Calculated properties

V3MoC4 (No. 123) (on the lattice of V3CrC4) was studied in HSE06, where its DOS near E_F (about ±0.2 eV) equals 0.391 states/eV per atom, its G_H equals 293.3 GPa, its VRH Young's modulus equals 724.7 GPa, its elastic tensor component C11 equals 843.7 GPa, its elastic tensor component C12 equals 340.4 GPa and its elastic tensor component C13 equals 191.7 GPa.

Cd2ZnO3 (No. 44) was studied in r2SCAN, where its mean atomic volume equals 15 Å^3/atom.

BaTh(BO3)2 (R-3) was studied in r2SCAN, where its shear modulus equals 29 GPa and its Young's modulus (Y) equals 77 GPa.

a (11-20)-oriented MgCd3STe3 surface (No. 156) (11.1 Å film) was studied in N12-SX, where its surface IP equals 5.6 eV.

Within r2SCAN, Fe3Ni2Pt4 (No. 12) is found to have a fractional change in magnetic moment per fractional change in volume of 0.44 and a hydrostatic bulk modulus of 217 GPa.

Within r2SCAN, a (0 1 1)-oriented Ba2TaO3N surface (No. 63) (terminated by Ba2TaO3N over Ba2TaO3N) is found to have a mean of the two principal surface stresses (tension positive) of 1.7 N/m.

The neutral v_O defect (site 1 of 2) in Ac2CoCuO6 (No. 12) (40-atom cell) was studied in PBEsol, where its mean radial shift ⟨Δr⟩ of the defect's first neighbours (negative if inward) equals 0.008 Å and its greatest distance moved by any host atom equals 0.204 Å.

SnGe2Br6 (P-3m1) was studied in r2SCAN+rVV10, where its distance to the convex hull equals 38 meV per atom, its atomization energy per atom equals 2.89 eV/atom, its ρ equals 4.47 g/cm³ and its SOC-corrected formation energy equals -0.608 eV/atom.

Mg3BiN (No. 12) was studied in r2SCAN, where its Bi 6s partial density of states at the Fermi level per eV per Bi atom equals 0.022, its Bi 6p partial density of states at the Fermi level per eV per Bi atom equals 0.26 and its N 2p partial density of states at the Fermi level per eV per N atom equals 0.050.

Within PBEsol, WV4 (No. 87) (+2% biaxial strain in the (001) plane) is found to have a mean atomic volume of 14 Å^3/atom.

Within r2SCAN+rVV10, the (01-12) surface of RbPbAt3 (R3c) is found to have an E_surf of 0.1 J m⁻².

Within WC, digallium pentatelluride (No. 87) (+1.2% biaxial strain in the (001) plane) is found to have a theoretical electronic band gap of 0.8 eV. Experiment gives Ga2Te5 (I4/m) a smallest direct gap of 1.36 eV (film, optical absorption corrected for scattering).

Within r2SCAN+rVV10, amorphous 47ZrO2·31TiO2·11HfO2·11MgO (remark: a learned potential made the glass) is found to have an isochoric specific heat capacity from harmonic phonons at 500 K of 0.581 J g⁻¹ K⁻¹ and an isochoric specific heat capacity from harmonic phonons at 600 K of 0.602 J g⁻¹ K⁻¹.

RbCoSe2 (I-4m2) was studied in LDA, where its ΔE_f equals -0.6 eV/atom.

Within r2SCAN+rVV10, monoclinic Co2Al9(101) on top of tetragonal ZrO2(101) is found to have a minimum distance across the interface d_min of 1.80 Å.

Within r2SCAN+rVV10, the N_O + O_N antisite pair in C14H13N5OZn (No. 2) (charge: 0) is found to have an energy cost of swapping two nearby atoms of 2.40 eV.

Within HSE06, LaLu2Ga2 (No. 139) is found to have a theoretical electronic band gap of 0.0 eV.

Li2C2O4·8H2O (No. 2) was studied in HSE06, where its theoretical electronic band gap equals 5.3 eV.

Within HSE06 + SOC, holes in Zr3Pd4Bi4 (No. 121) is found to have a (PF/τ)_max (300 K, abs(S) ≥ 100 μV/K) of 12 ×10¹⁰ W/(m K² s).

Within r2SCAN+U, TaVO4 (Cmmm) is found to have a ΔE_f of -2.9 eV/atom.

Within MACE-MPA-0 (machine-learned potential), Y6CP2S3 (No. 12) (+1.5% shear strain between [100] and [010]) is found to have an E_strained − E_unstrained of 0.735 meV per atom and a tangential stress of 0.743 GPa.

Hg7Se5Te2 (No. 160) was studied in PET-OMat-S+D3(BJ) (machine-learned potential), where its frequency of the lowest Γ-point optical mode (negative values denote imaginary frequencies) equals 11.93 cm^-1.

Holes in Ga4SnSb2Te (I-42m) was studied in HSE06 + SOC, where its thermopower at 600 K for a doping level of 1e+18 cm⁻³ equals 496 μV/K, its thermopower at 600 K for a doping level of 1e+19 cm⁻³ equals 302 μV/K, its thermopower at 600 K for a doping level of 1e+20 cm⁻³ equals 137 μV/K and its thermopower at 600 K for a doping level of 1e+21 cm⁻³ equals 54 μV/K.

Within r2SCAN, Sr3Rh7B2 (No. 166) is found to have an interband part of Im ε(ω) at a photon energy of 3 eV of 9.1 and an interband part of Im ε(ω) at a photon energy of 5 eV of 7.2.